At the WC level, Ca_{Zn}^0 in tetragonal CaZnGa3 (I-4m2) (calculated in a cell of 25 atoms) shows an average DOS within approximately ±0.4 eV of the Fermi level of 0.252 states/eV per atom.
At the r²SCAN level, orthorhombic SrPtO3 (Cmcm) shows a unit-cell parameter a of 3.215 Å, a lattice constant b of 10.29 Å, a unit cell dimension c of 7.584 Å, a crystallographic density D_x of 8.756 g/cc and an average nearest-neighbor distance ⟨d_NN⟩ of 2.130 Å.
At the r2SCAN+rVV10 level, amorphous Hf67Y19Zr14 oxynitride with 47% N (remark: a learned potential made the glass; this method failed its lab check; its conductivities tend to be low) shows a κ_AF(600 K) of 0.943 W/(m K).
According to r²SCAN, monoclinic Mn2Ga2Sn(201) surface (C2/m) has a work function Φ of 4.17 eV.
At the r²SCAN level, triclinic CaBi15Ti12O48 (P1) shows a principal component of the electric field gradient at the calcium site of 1.98 ×10²¹ V/m², an asymmetry parameter of the electric field gradient at Ca of 0.75, an abs(C_Q) for Ca of 1.95 MHz and a frequency of the uppermost Ca NQR line of 0.394 MHz.
At the r²SCAN level, hexagonal potassium calcium carbonate fluoride (P-6m2) (remark: signs depend on the cell's orientation) shows an e22 of -0.27 C/m².
At the HSE06 level, P_{N} (next to 3 In, 2 Sc and 1 Y) in orthorhombic Y2ScInN4 (Pmm2) (on 1 of 16 sublattice sites) (remark: doubtful: it includes the strain energy of another functional's geometry) shows a substitution energy E_sub of 1.72 eV.
When Nd2CuO4 (I4/mmm) is measured, the highest zone-centre phonon is 511 cm⁻¹ (tetragonal T' structure, single crystal, infrared reflectivity). According to rev-vdW-DF2, T′-neodymium cuprate (I4/mmm) (remark: without LO-TO splitting) has a top zone-centre optical mode of 505 1/cm.
According to r2SCAN shifted to the HSE06 gap, monoclinic LaNpO5 (C2/c) has an E_onset (direct absorption, α = 1/μm) of 3.31 eV, a calculated absorption onset relative to the band gap of 0.25 eV, an E_onset (direct absorption, α = 10/μm) of 3.97 eV, an absorption coefficient at 589 nm from direct transitions of 0.00 per μm and an ideal PCE at 0.5 μm absorber thickness (direct transitions only) of 2.2 %.
According to r²SCAN, monoclinic BaCaF2 (C2/m) has a unit-cell parameter a of 7.608 Å, a lattice constant b of 4.396 Å, a unit cell dimension c of 6.783 Å, a crystallographic density D_x of 3.399 g/cc, an average nearest-neighbor distance ⟨d_NN⟩ of 2.358 Å and an average nearest-neighbor distance around Ca (CN = 2) of 2.246 Å.
At the r²SCAN level, tetragonal Ca2TiIr4Si3 (P-4m2) shows a principal component of the electric field gradient at the calcium site of 0.96 ×10²¹ V/m², an asymmetry parameter of the electric field gradient at Ca of 0.15, an abs(C_Q) for Ca of 0.947 MHz, a frequency of the uppermost Ca NQR line of 0.203 MHz, a principal component of the electric field gradient at the titanium site of 0.84 ×10²¹ V/m² and an asymmetry parameter of the electric field gradient at Ti of 0.00.
At the r2SCAN with HSE06 band edges level, Li_{i} in triclinic Ca2(Se2O5)(SeO3) (P-1) (remark: further charges may be stable) shows a ZPL (h⁺ capture at q = 0) of 2.80 eV, a Franck–Condon shift for hole capture at charge 0 of 1.77 eV, an average phonon energy for hole capture in charge state 0 of 40 meV, a lower limit on the Huang–Rhys factor for hole capture by a center of charge 0 of 44.4, a classical barrier for nonradiative hole capture in charge state 0 of 0.15 eV and an E_em (radiative h⁺ capture, initial charge 0) of 1.03 eV.
According to r²SCAN, trigonal LaAu2ZnAl2 (P-3m1) has an abs(C_Q) for Zn of 1.51 MHz, a frequency of the uppermost Zn NQR line of 0.452 MHz, a principal component of the electric field gradient at the aluminum site of 1.38 ×10²¹ V/m², an asymmetry parameter of the electric field gradient at Al of 0.00, an abs(C_Q) for Al of 4.88 MHz and a frequency of the uppermost Al NQR line of 1.46 MHz.
At the GGA-PBEsol level, monoclinic Rb16K7CuRh8Cl48 (Cm) shows a net magnetic moment μ of 0.00 Bohr magnetons per atom.
According to r²SCAN, tetragonal Ag5(PO4)Se (P4/nmm) has a principal component of the electric field gradient at the phosphorus site of -0.108 ×10²¹ V/m², an asymmetry parameter of the electric field gradient at P of 0.00, a principal component of the electric field gradient at the oxygen site of 7.53 ×10²¹ V/m², an asymmetry parameter of the electric field gradient at O of 0.11, an abs(C_Q) for O of 4.66 MHz and a frequency of the uppermost O NQR line of 1.40 MHz.
At the r2SCAN+rVV10 shifted to the HSE06 gap level, triclinic C14H16N2O6Zn (P-1) shows an E_onset (direct absorption, α = 1/μm) of 4.84 eV, a calculated absorption onset relative to the band gap of 0.50 eV, an E_onset (direct absorption, α = 10/μm) of 5.28 eV, an absorption coefficient at 589 nm from direct transitions of 0.00 per μm and an ideal PCE at 0.5 μm absorber thickness (direct transitions only) of 0.0 %.
According to r²SCAN, cubic niobium nitride(100) surface (Fm-3m) has a surface energy of 1.22 J/m^2.
At the RPBE level, cubic PdSn2(111) surface (Fm-3m) (slab: large) shows a DFT (RPBE) adsorption energy for C* of 4.43 eV, a DFT-RPBE CH3 adsorption energy of 0.90 eV and a ΔE_C* − ΔE_CH3* from RPBE of 3.53 eV.
According to r²SCAN, interstitial F at the Ge/Si(110) interface (0.8 x 10^14 cm^-2) has an energy of segregation from the silicon interior to the interface of -0.01 eV and an energy of segregation from the germanium interior to the interface of 0.16 eV.
At the r2SCAN+rVV10 and r2SCAN level, ZnBeTe2 (Pna21) shows a largest squared electromechanical coupling factor for thickness-shear vibration of 0.2 %, a maximum e_31,f of a clamped film of 0.08 C/m² and a highest figure of merit for piezoelectric energy harvesting of 0.08 GPa.
According to r2SCAN and r2SCAN+rVV10, orthorhombic LaAuTe2 (Pbcm) has an ω_LO,max of 164 1/cm.
At the RPBE level, Laves phase CsBi2 shows a formation energy per atom of -0.24 eV/atom.
According to HSE06, monoclinic CdGa2GeO6(001) surface (C2/c) (film thickness 10.5 Å) (remark: doubtful: it includes the strain energy of another functional's geometry) has a surface energy of 0.96 J/m^2.
At the r²SCAN level, orthorhombic LiCa2InGe2(101) surface (Pnma) (Li termination above LiGe, from the bulk band edges) shows a CBM depth below vacuum of 2.62 eV.